DFT results

formula; space group; case; functional; remark; result; expt.
Si0.54Al0.24Y0.22O1.332N0.292 glass; -; -; r2SCAN+rVV10; "a learned potential made the glass; this method failed its lab check; its conductivities tend to be low"; Allen-Feldman thermal conductivity (600 K) 1.07 W/(m K); -
FrCuScF6; Imma; -; r2SCAN shifted to the HSE06 gap; -; "refractive index at long wavelengths 1.49; electronic permittivity 2.21; refractive index at 589 nm 1.50; birefringence at long wavelengths 0.056; birefringence at 589 nm 0.061; Abbe number 79"; -
cubic RhZn3Ga intermetallic; No. 198; -; DFT (r2SCAN); -; "mean Bader basin volume (Rh) 17.8 Å³; mean Bader basin volume (Zn) 13.5 Å³; mean Bader basin volume (Ga) 12.9 Å³"; -
BaAgSeF; P4/nmm; Se vacancy; r2SCAN with HSE06 band edges; -; "zero phonon line (electron capture at charge +1) 1.58 eV; relaxation energy (electron capture at charge +1) 0.56 eV; mean phonon energy (electron capture at charge +1) 16 meV; lower bound on the Huang Rhys factor (electron capture at charge +1) 35.8; classical barrier to nonradiative capture (electron capture at charge +1) 0.47 eV; emission peak if radiative (electron capture at charge +1) 1.03 eV"; -
triclinic C20H14N2O8; No. 2; -; r2SCAN+rVV10; -; distance to the next valence band 0.24 eV; -
rhombohedral Zr3InN (zirconium indium nitride); No. 167; -; DFT (r2SCAN); -; "wavelength (dip in reflectance) 620 nm; reflectance (dip in reflectance) 45 %"; -
tetragonal Sr2Ga7Sn intermetallic; No. 115; -; DFT (r2SCAN); -; "mean Bader charge (Sr) 1.40 e; mean Bader charge (Ga) -0.36 e; mean Bader charge (Sn) -0.31 e"; -
triclinic Hf7ZrO16 (hafnium zirconium oxide); No. 1; O monovacancy, Wyckoff position 1a (0.19, 0.55, 0.4); r2SCAN with HSE06 band edges; further charges may be stable; "unpaired electrons (charge +2) 0.00; unpaired electrons (charge +1) 1; unpaired electrons (charge 0) 0.00"; -
trigonal CdZn4S5 (cadmium zinc sulfide); No. 156; temp. 300 K; DFT (r2SCAN); -; "cubic forces at classical thermal displacements percent of harmonic 21; four phonon percent of heat carrying phonons scattering 20; tunnelling percent of conductivity 2"; -
tetragonal TiTa2N (titanium tantalum nitride); No. 129; -; DFT (r2SCAN); -; density of states within about 0.2 eV of the Fermi level 0.553 states/eV per atom; -
monoclinic Bi3InSn2Se8 (bismuth indium tin selenide); No. 12; -; HSE06 + SOC; -; "undoped Seebeck coefficient with scattering by density of states (300 K) -205 μV/K; undoped Seebeck coefficient with scattering by density of states (600 K) -145 μV/K; undoped Seebeck coefficient with scattering by density of states (900 K) -114 μV/K"; -
Ni3Sn(PO4)4; Pm; -; r2SCAN+U; -; net spin moment (with spin-orbit coupling) 4.00 μB per formula unit; -
cubic Hf2CoIr intermetallic; No. 225; -; DFT (r2SCAN); -; sizes of spin moments (with spin-orbit coupling, Co) 1.63 μB; -
tetragonal U2Mn3Si5 (uranium manganese silicide); No. 128; -; DFT (r2SCAN); -; "sizes of spin moments (with spin-orbit coupling, U) 1.99 μB; sizes of spin moments (with spin-orbit coupling, Mn) 2.12 μB"; -
hexagonal CeHP; No. 194; -; DFT (r2SCAN); -; "electrons per atom (filled shells, Ce 5d) 2.4; electrons per atom (filled shells, Ce 4f) 1.0; band centre from the valence band top (filled shells, Ce 4f) -0.68 eV; electrons per atom (filled shells, P 3p) 3.5; band centre from the valence band top (filled shells, P 3p) -1.27 eV; electrons per atom (filled shells, H 1s) 1.0"; -
tetragonal ZrTi5Zn4 intermetallic; No. 123; -; DFT (r2SCAN); -; formation energy -0.16 eV/atom; -
orthorhombic Ag4Ba2GeSiZn2; No. 25; superlattice, 1/1 stacking; DFT (PBEsol); -; density of states within about 0.4 eV of the Fermi level 0.361 states/eV per atom; -
rhombohedral ZnSnF6(01-12) covered by hexagonal TaS2(0001); -; -; r2SCAN+rVV10; -; "shortest distance across 2.92 Å; interface dipole -0.0518 eV"; -
orthorhombic Mn2FeGa3 intermetallic; No. 64; -; DFT (r2SCAN); -; "states at the Fermi level per eV per atom of its element (Mn 3d) 0.33; states at the Fermi level per eV per atom of its element (Fe 3d) 0.39; states at the Fermi level per eV per atom of its element (Ga 4s) 0.008; states at the Fermi level per eV per atom of its element (Ga 4p) 0.16"; -
SrTiIrO6; P312; -; DFT (r2SCAN); -; formation energy -2.20 eV/atom; -
cubic PaFe4P12 (protactinium iron phosphide); No. 204; -; DFT (r2SCAN); -; "other spins edge below the valence band top 0.73 eV; other spins edge above the conduction band bottom 0.14 eV"; -
Ca2LaGe4; Immm; -; DFT (r2SCAN); -; "permittivity at 633 nm (ε1) 4.8; permittivity at 633 nm (ε2) 8.3"; -
orthorhombic YAuTe2 (yttrium gold telluride); No. 46; -; r2SCAN and r2SCAN+rVV10; -; highest polar longitudinal frequency 185 cm-1; -
tetragonal Zr2AgGa2 intermetallic; No. 127; -; DFT (r2SCAN); -; "unscreened plasma energy of free electrons 2.74 eV; least unscreened plasma energy over polarisations 2.44 eV; lowest plasmon 14.59 eV; sunlight absorbed by an opaque piece 47 %; daylight through a 10 nm film 25 %; width of hyperbolic range 0.00 eV"; -
cubic MnN (manganese nitride); No. 216; -; r2SCAN+rVV10; -; "largest atomic moment 2.80 μB; magnetisation 0.00 T; size of the spin polarisation at Fermi level 0.00 %; lead of parallel spins over the best other order -150 meV per magnetic atom"; MnN (theta-MnN, tetragonally distorted NaCl type, I4/mmm): ordered moment = 3.3 μB (for Mn, 300 K, neutron powder diffraction)
tetragonal Ag2AsO4Rb; No. 121; -; DFT (r2SCAN); -; "field gradient Vzz (Rb) -1.69 ×10²¹ V/m²; field gradient's asymmetry (Rb) 0.00; quadrupole coupling size (Rb) 5.46 MHz; highest NQR line (Rb) 2.73 MHz; field gradient Vzz (Ag) 10.1 ×10²¹ V/m²; field gradient's asymmetry (Ag) 0.00"; -
rhombohedral CuS3Sb; No. 148; -; r2SCAN + SOC; The undoped crystal's own electrons and holes change the coefficient by 10 μV/K or more up to 10¹⁸ per cm³ at 300 K, up to 10¹⁹ at 600 K and up to 10²⁰ at 900 K, and the second set's often at heavier doping and lower temperature too. Those values, of which some even have their sign reversed, hang on the gap, and on giving electrons and holes the same relaxation time. r2SCAN usually makes a gap too narrow. HSE06 gives these bands a gap of 0.86 eV; "undoped Seebeck coefficient (300 K) -326 μV/K; undoped Seebeck coefficient (600 K) -132 μV/K; undoped Seebeck coefficient (900 K) -57 μV/K"; -
orthorhombic LaNiRh2Sc2Sn3; No. 38; -; DFT (r2SCAN); -; "states at the Fermi level per eV per atom of its element (La 5d) 0.41; states at the Fermi level per eV per atom of its element (La 4f) 0.068; states at the Fermi level per eV per atom of its element (Sc 3d) 0.46; states at the Fermi level per eV per atom of its element (Ni 3d) 0.31; states at the Fermi level per eV per atom of its element (Rh 4d) 0.40; states at the Fermi level per eV per atom of its element (Sn 5s) 0.022"; -
trigonal RbSrBiCl6 (rubidium strontium bismuth chloride); No. 163; -; r2SCAN+rVV10 shifted to the HSE06 gap; -; "refractive index at 589 nm (across c) 1.80; refractive index at 589 nm (along c) 1.78"; -
trigonal NaCoS2 (sodium cobalt sulfide); No. 164; -; DFT (r2SCAN); -; formation energy -0.84 eV/atom; -
monoclinic KBeCl3 (potassium beryllium chloride); No. 12; -; r2SCAN+rVV10; -; "quadrupole coupling size (Be) 0.305 MHz; highest NQR line (Be) 0.173 MHz"; -
FeAl; P4/mmm; -; DFT (r2SCAN); -; "interband ε2 (0.5 eV) 37; interband ε2 (0.75 eV) 25; interband ε2 (1 eV) 25; interband ε2 (1.25 eV) 28; interband ε2 (1.5 eV) 18; interband ε2 (2 eV) 14"; -